Simulation summary

Compound & Space group & System & Method & Remark & Result & lab value \\
\hline
CaYPdAg & F-43m & - & DFT-PBEsol & without LO-TO splitting & highest-frequency Γ mode without LO–TO splitting 204 1/cm & - \\
Al2GaN3 & Imm2, #44 & at a pressure of 6 GPa & DFT-PBEsol & - & theoretical minimum direct band gap 3.329 eV & Al2GaN3 (alloy, P63mc): band gap 4.87 eV (film, optical transmittance and reflectance) \\
AlBNSb & Pmm2, #25 & - & DFT-PBEsol & - & formation energy per atom -0.05 eV atom⁻¹ & - \\
AsSeI & P21/c & on the r2SCAN+rVV10 structure & an optimally tuned hybrid with spin-orbit coupling & - & theoretical VBM–CBM gap 2.27 eV & - \\
ZnPuF6·3H2O & C2/c, #15 & - & DFT-r2SCAN & - & theoretical direct gap Eg^dir 1.87 eV; theoretical E_gap with SO coupling 1.77 eV & - \\
palladium(111)/beryllium oxide (10−10) interface & - & - & r²SCAN+rVV10 & - & equilibrium interfacial distance d0 2.35 Å & - \\
CuYSe2 & P2/m, #10 & Cu_Y, 1a position (0, 0, 0), optimal growth conditions for forming this defect & r²SCAN with HSE06 band edges & further charges may be stable & defect formation energy at mid-gap 0.66 eV & - \\
Fe2Nb4N & Fd-3m, #227 & V_Fe⁰, iron-rich environment & DFT-r2SCAN & - & energy of formation 1.47 eV & - \\
AlAsSiS & P3m1, #156 & - & r²SCAN+D3(BJ) & - & mass density 3.001 g/cm3; mean NN distance 2.340 Å; lattice parameter a 3.633 Å; c 7.845 Å; mean bond length between the As site and its 3 nearest neighbours 2.367 Å & - \\
thorium tungstate & C2/c, #15 & - & Boltzmann equation in r²SCAN & - & relative coherence contribution to the lattice thermal conductivity at 300 K (BTE, r2SCAN) 35.69 %; κL,max/κL,min at 300 K (r2SCAN, BTE) 1.44; smallest eigenvalue of the κL tensor at 300 K (r2SCAN-BTE) 0.83 W m⁻¹ K⁻¹; mean relative phonon linewidth at 300 K (BTE, r2SCAN) 6.20 %; average lattice thermal conductivity at 300 K (r2SCAN) 1 W m⁻¹ K⁻¹ & - \\
RbBrF2 & P63/mmc & - & BEEF-vdW & - & formation energy per atom -1.92 eV atom⁻¹ & - \\
NiCo2SiGe & P-6m2 & - & DFT-HSE06 & - & softest optical mode frequency at q = 0 (negative if unstable) 86.62 1/cm & - \\
IrHg2Na3O6 & C2/m, #12 & - & DFT-r2SCAN & - & magnetic moment 0.00 μB per atom & - \\
yttrium scandate (110) [Pnma] covered by sodium antimonide (10-10) [P63/mmc] & - & - & r²SCAN+rVV10 & - & ideal work of separation 1.16 J/m²; shortest interatomic distance across the interface 2.21 Å; dipole-induced potential shift at the interface 0.0325 eV & - \\
rutile MgF2 & P42/mnm & S on F's site & r²SCAN with HSE06 band edges & further charges may be stable & PL FWHM (300 K, hole capture, initial charge -1) 0.86 eV & - \\
Ce2N2Se & P-3m1, #164 & - & DFT-r2SCAN & - & conduction-band effective mass parallel to the ab plane 5.7 m_e; electron effective mass along c 3.9 m_e & - \\
CuCaSi2 & P21/m, #11 & - & DFT-r2SCAN & - & unscreened free-carrier plasma energy ħω_p 3.66 eV; lowest principal unscreened plasma frequency 1.73 eV; lowest plasmon energy ħω_pl 14.96 eV; solar absorptance αs (opaque) 50 %; daylight transmission at 10 nm thickness 27 %; width of the hyperbolic frequency range 0.28 eV & - \\
TcSrO3 & Pm-3m, #221 & - & PBEsol+DMFT at 600 K & - & magnetic-ion contribution to the states at the poorer edge of the DMFT gap (0 if there is no gap or a wide band sets it) 70 % & - \\
Ti5ZrC6 & C2/m, #12 & (010) surface plane, 4.6 Å slab & DFT-r2SCAN & - & work function Φ 4.11 eV & - \\
TaZrC & Pmmn, #59 & - & DFT-r2SCAN & - & ρλ along the worst axis 37.1 ×10⁻¹⁶ Ω m² & - \\
Sr2Ba2P2O & I4/mmm, #139 & CB electrons & HSE06 with spin–orbit coupling & - & absolute Seebeck coefficient S(T = 900 K) at doping level N = 1e+18 cm⁻³ -506 μV/K; absolute Seebeck coefficient S(T = 900 K) at doping level N = 1e+19 cm⁻³ -311 μV/K; absolute Seebeck coefficient S(T = 900 K) at doping level N = 1e+20 cm⁻³ -138 μV/K & - \\
InRuSc4 & C2/c, #15 & - & DFT-r2SCAN & - & magnitude of the In quadrupole coupling constant 170 MHz; highest In NQR frequency 27.8 MHz & - \\
Al6PtCoNb4 & P-3m1, #164 & (0001) biaxial strain, ε = -2.4% & DFT-PBEsol & - & density of states within about 0.4 eV of the Fermi energy 0.575 states/eV per atom; strain energy per atom 18.53 meV atom⁻¹; average in-plane stress (tensile positive) -8.356 GPa & - \\
BaPtAs2O8 & C2/m, #12 & - & DFT-r2SCAN & - & Pugh's ratio B/G 1.91; longitudinal elastic wave velocity (vl) 4.36 km/s; shear-wave speed cs 2.42 km/s; vm 2.70 km/s; Debye temperature (ΘD) 329 K; theoretical minimum κL 0.86 W m⁻¹ K⁻¹ & - \\
CoBe3S4 & P-43m, #215 & temperature: 300, mass of: Co, mass: 65.4 & Boltzmann equation in r²SCAN, with Co's mass set to 65.4 & - & average phonon linewidth-to-frequency ratio at 300 K from the r2SCAN Boltzmann transport equation with the mass of one element modified 0.39 %; share of κ_lat due to interband phonon tunnelling at 300 K (r2SCAN, Boltzmann equation, mass substitution on one element) 0.47 %; four-phonon contribution to the total scattering rate of heat-carrying phonons at 300 K with one element's mass modified (BTE, r2SCAN) 5.3 %; phonon mean free path at 50% cumulative lattice thermal conductivity at 300 K (BTE, r2SCAN, one element's mass changed) 193.5 nm & - \\
In2BiRbBr6 & R3, #146 & - & r²SCAN+rVV10 & - & formation energy relative to the convex hull 118 meV atom⁻¹; cohesive energy (E_coh) 2.74 eV atom⁻¹; mass density 4.51 g/cm3; heat of formation with spin-orbit effects included -0.942 eV atom⁻¹ & - \\
IrCo4 & I4/m, #87 & - & DFT-r2SCAN & - & L* value 83; redness (a*) -1 & - \\
cuspidine-type Ga2Gd4O9 & - & - & DFT-r2SCAN & - & ⟨q_Bader⟩(Gd) 2.18 e; ⟨q_Bader⟩(Ga) 1.89 e; ⟨q_Bader⟩(O) -1.39 e & - \\
IrCuS4 & P21/c, #14 & - & DFT-r2SCAN & - & λ_dip (reflectance) 500 nm; reflectivity at the bottom of the spectral dip 27 % & - \\
Cd3PrP3 & P63/mmc, #194 & - & DFT-r2SCAN & - & bulk modulus B 68 GPa & - \\
SnLiB6 & Cmce, #64 & - & r²SCAN+rVV10 & - & mass density 3.91 g/cm3; energy relative to competing phases 105 meV atom⁻¹; cohesive energy (E_coh) 5.41 eV atom⁻¹ & - \\
Bi2TeO6(010) [Cmce] covered by calcium oxide (100) [Fm-3m] & - & - & r²SCAN+rVV10 & - & ideal work of separation 1.23 J/m²; shortest interatomic distance across the interface 2.24 Å; dipole-induced potential shift at the interface -3.01 eV & - \\